| Element | First ionization energy (kJ/mol) |
|---|---|
| Tb | 566 |
| Dy | 573 |
| Ho | 581 |
| Er | 589 |
| Tm | 597 |
| Yb | 603 |